First-principles data

At the HSE12s level, RbCo2Se2 (space group I4/mmm) shows a calculated VBM–CBM gap of 0.00 eV.

According to HISS+SOC, NaZnPbSb (space group F-43m) has a calculated VBM–CBM gap of 0.00 eV.

According to DFT-HSE06, ZrAuCd (space group P63/mmc) has a calculated VBM–CBM gap of 0.00 eV.

According to DFT-PBEsol, Sc2Ni6B (space group Fm-3m) (+2.4% uniaxial strain along [110], other dimensions held) has a calculated VBM–CBM gap of 0.00 eV.

According to DD-RSH-CAM, Y5InN6 (space group P2/m) (+2.4% biaxial strain in the (010) plane) has a calculated VBM–CBM gap of 1.69 eV.

According to rVV10, WO2Cl2 (tungsten(VI) dichloride dioxide) (space group Pmc2_1) has a calculated VBM–CBM gap of 2.04 eV. In experiments on WO2Cl2 (Cc), the band gap is 2.8 eV (UV-vis diffuse reflectance).

At the DFT-HSE06 level, SrCu3Si2 (space group P6/mmm) (on the lattice of SrPt3Si2) shows a calculated VBM–CBM gap of 0.00 eV.

According to DFT-r2SCAN, Mo2Mn4Zn3Al2B2 (space group Cmmm) has a calculated VBM–CBM gap of 0.00 eV.

At the HSEsol level, La3YLu4O12 (space group Pm) shows a calculated VBM–CBM gap of 6.30 eV.

According to DFT-HSE06, NaAgIn2S4 (space group I-4) has a calculated VBM–CBM gap of 2.22 eV.

According to DFT-PBEsol, Zn6S5Se (space group P31m) has a calculated VBM–CBM gap of 1.97 eV.

At the GW (G₀W₀@PBEsol) level, ScInSb2S6 (space group R3m) (ε_biax = -3% in the (0001) plane) shows a calculated VBM–CBM gap of 0.82 eV.

According to DFT-r2SCAN, Ga3Al2AsSb4 (space group R3m) ([0001] axis strained uniaxially by -2.4%) (remark: doubtful: the gap is so narrow that the bands may be crossed or inverted) has a calculated VBM–CBM gap of 0.07 eV.

At the DFT-HSE06 level, ZnGa3ON3 (space group P1) shows a calculated VBM–CBM gap of 1.52 eV.

At the DFT-HSE06 level, Cu2CdGeSe3S (space group Cm) shows a calculated VBM–CBM gap of 1.05 eV.

According to DFT-HSE06, C3S2Cl4 (space group P21/c) has a calculated VBM–CBM gap of 2.68 eV.